According to PBEsol+Gutzwiller, cubic Ni₄MgLa (space group F4̄3m) (bands: pbesol) has a ratio of the Gutzwiller effective mass to the band mass of 1.05, a Sommerfeld constant per mole of formula units from the Gutzwiller method of 6.7 mJ/(mol K²) and a r.m.s. on-site magnetic moment per Cartesian component at the largest-moment site (Gutzwiller method) of 0.77 Bohr magnetons. In the lab, it shows a Sommerfeld coefficient of 19.02 mJ/(mol K²) (with a slight excess of Mg, by thermal relaxation calorimetry, on a single crystal).